Simulation summary

Within HSE06, orthorhombic InGaAs$_{2}$ [Aem2, #39] is found to have a calculated VBM–CBM gap of 0.79 eV. Experimentally, Ga0.5In0.5As (alloy, F-43m) has a band gap of 0.75 eV. Within RPBE, RbKSn4 [F-43m] (compare: mixture) is found to have a V$_{0}$ (RPBE) of 34.56 Å3/atom and an energy of formation E$_{f}$ at the RPBE level of -0.120 eV/atom. Within r²SCAN+U, LiTiSi$_{2}$O$_{6}$ clinopyroxene [C2/c, #15] is found to have a net magnetic moment μ of 0.00 μB per atom. Within PBEsol, tetragonal Ta$_{2}$NbC$_{3}$ [I4/mmm, #139] is found to have a softest optical mode frequency at q = 0 (negative if unstable) of 137.0 1/cm, a phonon-limited basal-plane resistivity at 300 K of 14.11 micro-ohm cm, a c-axis electron-phonon resistivity at 300 K of 29.93 micro-ohm cm, a total EPC strength λ of 0.630 and a mean free path of electrons at 300 K of 5.703 nm. Within PBEsol, tausonite (SrTiO$_{3}$) is found to have a mean high-frequency relative permittivity of 6.357, a n$_{avg}$ (long-wavelength limit, mean over directions) of 2.521 and a birefringence (n$_{e}$ − n$_{o}$) of 0.000. When it is measured, the electronic permittivity is 5.1 (cubic perovskite, single crystal, ellipsometry) and the refractive index is 2.38 (cubic perovskite, single crystal, n0). When SrTiO3 (phase not stated) is measured, the size of the birefringence is 0.0024 (single crystal, fully 18O-substituted, approximate low-temperature maximum, under 1.40 kV/cm along [110], rotating analyzer). MgZnSSe [Pmm2] was studied in PBEsol, where its bulk modulus K equals 62 GPa. Within r²SCAN, Zr2Si [I4/mcm] is found to have an atomic volume of 19.4 Å3/atom. As measured, it has a volume of 19.39 Å³/atom (diffraction). Within PET-OMAD, quasi-harmonic to first order, on a structure that the potential relaxed and DFT didn't, cubic YMg [Pm$\bar{3}$m, #221] is found to have an axial thermal expansivity (1/c)(dc/dT) at 300 K from an ML potential of 15.9 ×10⁻⁶ K⁻¹. monoclinic PdUO$_{4}$ [P2$_{1}$/c, #14] was studied in r²SCAN, where its density ρ equals 8.18 g/cm^3 and its cohesive energy equals 5.79 eV/atom. Within rigid-ion Morse (force field), delafossite CuAlO$_{2}$ [R$\bar{3}$m, #166] (at 12 GPa) is found to have an atomic volume of 9.3 Å3/atom. In experiments on CuAlO2 (R-3m) at ambient pressure, the volume is 10.04 Å³/atom (diffraction). AlIn3As4 [P-43m] was studied in LDA (remark: doubtful: it includes the strain energy of another functional's geometry), where its formation energy from the elements equals -0.24 eV/atom. antifluorite Rb$_{2}$Te [Fm$\bar{3}$m, #225] was studied in r²SCAN, where its atomic volume equals 52.2 Å3/atom. trigonal Hg$_{3}$TaSe$_{2}$F$_{6}$ [P$\bar{3}$m1, #164] was studied in r²SCAN+rVV10, where its density ρ equals 6.87 g/cm^3, its energy above the convex hull of competing phases equals 51 meV per atom, its cohesive energy equals 3.79 eV/atom and its DOS at E$_{F}$ equals 0.44 per eV per atom. Within PBE, cubic EuGa$_{2}$ [Fd$\bar{3}$m, #227] is found to have a largest local moment of 6.79 Bohr magnetons, a magnetic polarization J of 0.00 T, a Fermi-level spin polarization magnitude of 0.0 % and a FM stabilisation energy against the most favourable competing order of -3 meV per magnetic atom. Within PBEsol, rocksalt ScN [Fm$\bar{3}$m, #225] is found to have a Poisson's ratio (Hill) of 0.191, a longitudinal acoustic velocity (polycrystalline average) of 9.953 km/s, a polycrystalline transverse sound velocity of 6.149 km/s and a Debye temperature derived from elastic moduli of 903.0 K. As measured, ScN (Fm-3m) has a Debye temperature of 721 K. hexagonal NbVF$_{6}$ [P6$_{3}$/mmc, #194] was studied in r²SCAN+U, where its atomic volume equals 16.4 Å3/atom.